Q: What does Boltzmann equation in PET-MAD, on a structure that the potential relaxed and DFT didn't give for rhombohedral ScSbTe3 (R3m, rhombohedral) (temperature: 300)?
A: The coherence fraction κC/κL at 300 K (MLIP, BTE) is 4.75 %, the 4ph share of the total scattering rate of heat-carrying phonons at 300 K (phonon BTE with an ML potential) is 10.5 %, the κ-weighted median phonon MFP (MLIP, BTE, 300 K) is 18.6 nm, the 300 K lattice thermal conductivity (LTC) along a from the Peierls–Boltzmann equation using a machine-learned potential is 2.40 W m-1 K-1, the MLIP-based phonon thermal conductivity in the b direction at 300 K from Boltzmann transport theory is 2.40 W m-1 K-1 and the lattice thermal conductivity along the c axis at 300 K (BTE, MLIP) is 0.65 W m-1 K-1.

Task: estimate the HSE12s result for a neutral Te vacancy (site 5 of 6) in trigonal CdHg5Te6 (P3m1, trigonal) (36-site supercell).
Answer: calculated widest band gap in the vicinity of the Fermi level 0.283 eV and calculated ε(lowest unoccupied) − ε(highest occupied) 0.283 eV

Task: estimate the optB88-vdW result for CaMgSi2O6 diopside.
Answer: a 9.805 Å, unit-cell parameter b 8.923 Å, c lattice constant 5.282 Å and lattice angle β 105.74 deg
As measured, it has a = 9.752, b = 8.926, c = 5.248 Å (powder XRD, on the paper's own axes).

Task: estimate the r2SCAN+U result for trigonal BiCr(PO4)2 (P-3m1, trigonal).
Answer: magnitude of the Cr spin magnetic moment with spin-orbit coupling 2.41 μ_B

Task: estimate the DFT (r2SCAN) result for trigonal Li3LuP2 (P-3m1, trigonal).
Answer: mass density 4.62 g/cm3, E_hull (compound itself excluded from the hull) 7 meV/atom and atomisation energy per atom 3.76 eV per atom

Q: What does DFT (r2SCAN) give for trigonal Sr3N2 (P-3m1, trigonal)?
A: The softest optical mode frequency at q = 0 (negative if unstable) is 62.03 1/cm.

Task: estimate the DFT (PBEsol) result for a neutral interstitial H atom in orthorhombic AuNbS3 (Cmcm, orthorhombic) (30-site supercell).
Answer: mean density of states in a window of roughly ±0.4 eV centred on EF 0.170 states/eV per atom

Q: What does DFT (r2SCAN) give for CaMn2As2 (P-3m1) (remark: not the ground state)?
A: The softest optical mode frequency at q = 0 (negative if unstable) is 92.94 1/cm.

Q: What does hybrid DFT (HSE06) give for CsRb3TeSe (I212121)?
A: The average distance from Se to its 8 nearest neighbors is 3.582 Å.

Task: estimate the DFT (r2SCAN) result for tetragonal LaNiAuGe2 (P4/nmm, tetragonal).
Answer: elastic stiffness constant C11 189 GPa, elastic stiffness constant C12 60.2 GPa, elastic stiffness constant C13 88.1 GPa, elastic stiffness constant C33 182 GPa, elastic stiffness constant C44 68.0 GPa and elastic stiffness constant C66 40.5 GPa

Q: What does HSE06 with spin–orbit coupling give for conduction-band electrons in orthorhombic YOF (Pnma, orthorhombic)?
A: The peak relaxation-time-normalized power factor at 300 K is 9.7 ×10¹⁰ W/(m K² s), the peak relaxation-time-normalized power factor at 600 K is 27 ×10¹⁰ W/(m K² s) and the peak relaxation-time-normalized power factor at 900 K is 44 ×10¹⁰ W/(m K² s).

Q: What does DFT (r2SCAN) give for Ta2O2N (P63/m)?
A: The mass density is 11.63 g/cm3, the E_hull (compound itself excluded from the hull) is 46 meV/atom, the atomisation energy per atom is 7.52 eV per atom and the total density of states (TDOS) at EF is 0.01 per eV per atom.

Task: estimate the r2SCAN+rVV10 result for melt-quenched amorphous Si28.3Ti5O66.7 (remark: a learned potential made the glass).
Answer: ρ 2.344 g/cm3, E-modulus 60.740 GPa, average cation CN 4.040, average distance between bonded atoms 1.651 Å and energy of formation -3.007 eV per atom

Q: What does DFT (PBEsol) give for monoclinic Pb2MgSnSe4 (P2/m, monoclinic) (+0.75% [010] uniaxial strain)?
A: The softest optical mode frequency at q = 0 (negative if unstable) is 37.72 1/cm.

Task: estimate the r2SCAN with spin–orbit coupling result for TaCoSi (Pnma) (remark: The undoped crystal's own electrons and holes change the coefficient by 10 μV/K or more up to 10²¹ per cm³ at 300 K, up to 10²¹ at 600 K and up to 10²¹ at 900 K, and the second set's often at heavier doping and lower temperature too. Those values, of which some even have their sign reversed, hang on the overlap, and on giving electrons and holes the same relaxation time. HSE06 gives these bands no gap).
Answer: c-axis electrical conductivity per relaxation time σ/τ of the undoped material at 300 K 36 ×10¹⁸ per Ω m s, c-axis electrical conductivity per relaxation time σ/τ of the undoped material at 600 K 41 ×10¹⁸ per Ω m s and c-axis electrical conductivity per relaxation time σ/τ of the undoped material at 900 K 46 ×10¹⁸ per Ω m s

Q: What does PBEsol+DMFT give for Heusler-type Mn3Si (-0.5% equibiaxial strain in (001))?
A: The largest lasting magnetic moment of any d shell in the paramagnetic regime is 2.184 μ_B and the max. d-shell μ_inst is 2.674 μ_B.

Task: estimate the DFT (r2SCAN) result for monoclinic Ti3C2O (C2/m, monoclinic).
Answer: small-sphere absorption in water over the 400–700 nm range 18 μm²/μm³ and small-sphere absorption in water over the 700–1350 nm range 10 μm²/μm³

Q: What does hybrid DFT (HSE06) give for holes in ErAs (Fm-3m)?
A: The Seebeck coefficient (1e+18 cm⁻³ doping, 300 K) is -6 μV K⁻¹, the Seebeck coefficient (1e+19 cm⁻³ doping, 300 K) is -6 μV K⁻¹, the Seebeck coefficient (1e+20 cm⁻³ doping, 300 K) is -4 μV K⁻¹ and the Seebeck coefficient (1e+21 cm⁻³ doping, 300 K) is 14 μV K⁻¹.

Task: estimate the DFT (r2SCAN) result for CaFe2AsP (I4mm).
Answer: elastic stiffness constant C11 140 GPa, elastic stiffness constant C12 39.7 GPa, elastic stiffness constant C13 38.2 GPa, elastic stiffness constant C33 69.6 GPa, elastic stiffness constant C44 20.3 GPa and elastic stiffness constant C66 55.2 GPa

Task: estimate the r2SCAN+U+rVV10 shifted to the HSE06 gap result for triclinic CsRbFe2Br8 (P-1, triclinic).
Answer: principal refractive index at 589 nm (30° from a) 1.88, index of refraction at 589 nm for light polarized 57° from the c-axis 1.90 and index of refraction at 589 nm for light polarized 34° from the c-axis 1.92

Task: estimate the DFT (r2SCAN) result for monoclinic Ag2B2SeS3 (C2, monoclinic) (absolute temperature 300 K).
Answer: cubic force at classical thermal amplitudes (% of harmonic) 17, four-phonon scattering as a percentage of all scattering of heat-carrying phonons 26 and wave-like tunneling share of κL in percent 13

Q: What does hybrid DFT (HSE06) give for monoclinic SrCaPtCuAl4 (C2, monoclinic) (C2 ordering)?
A: The mean density of states in a window of roughly ±0.4 eV centred on EF is 0.353 states/eV per atom.

Task: estimate the r2SCAN+U result for Gd4Cr4O11 (P1).
Answer: ΔEf -3.0 eV per atom

Q: What does r2SCAN+rVV10 give for triclinic C6H10Br2HgN2S4 (P-1, triclinic)?
A: The minimum N–H interatomic distance is 1.03 Å, the minimum H–C interatomic distance is 1.09 Å, the minimum N–C interatomic distance is 1.32 Å, the minimum C–S interatomic distance is 1.69 Å, the minimum H–Br interatomic distance is 2.28 Å and the minimum Hg–S interatomic distance is 2.51 Å.

Q: What does N12-SX give for the (11-20) face of hexagonal Ca2Cu2PAs (P-6m2, hexagonal) (6.1 Å thick film)?
A: The calculated minimum direct energy gap is 1.195 eV.

Task: estimate the r2SCAN with HSE06 band edges result for S vacancy in 10H-ZnS (P63mc) (site 2a at 0 0 0.28).
Answer: zero-phonon line (ZPL) for hole capture at q = +1 2.01 eV, lattice relaxation energy for hole capture by the +1 charge state 1.07 eV, ⟨ħω⟩ (h⁺ capture, initial q = +1) 19 meV, lower limit on the Huang–Rhys factor for hole capture by a center of charge +1 56.4, crossing-point barrier for nonradiative multiphonon hole capture by the center in charge state +1 0.21 eV and emission peak energy for radiative hole capture in charge state +1 0.94 eV

Task: estimate the DFT (PBEsol) result for the (100) face of orthorhombic InMnF3 (Ama2, orthorhombic) (4.1 Å thick film) (remark: not the ground state).
Answer: magnetic moment per atom 1.0 Bohr magnetons per atom

Q: What does PET-OMat-S (machine-learned potential) give for FeB2O4 (C2/c) (remark: not the ground state)?
A: The atomic volume is 8 Å³/atom.

Q: What does MACE-MPA-0 (machine-learned potential) give for rhombohedral ordered Mg0.5Cd0.5O (R3m, rhombohedral) (pressure: 2 GPa)?
A: The atomic volume is 14 Å³/atom.

Task: estimate the hybrid DFT (HSE06) result for monoclinic Ca2TaMoO6 (P2_1/m, monoclinic).
Answer: largest unsigned sphere-projected magnetic moment among molybdenum sites 1.57 μ_B

Task: estimate the DFT (PBEsol) result for triclinic MnCr2Se4 (P-1, triclinic) (-1% equibiaxial strain in (001)).
Answer: a 3.537 Å, unit-cell parameter b 6.171 Å, c lattice constant 6.808 Å, mass density 6.163 g/cm3, average nearest-neighbor distance ⟨dNN⟩ 2.486 Å and shortest Mn nearest-neighbour distance 2.548 Å

Q: What does r2SCAN+rVV10 give for Tl5Nb2S4Cl9 (Immm)?
A: The energy above the convex hull is 0.0 meV/atom, the atomisation energy per atom is 3.73 eV per atom, the mass density is 5.37 g/cm3 and the formation enthalpy with spin-orbit coupling is -1.211 eV per atom.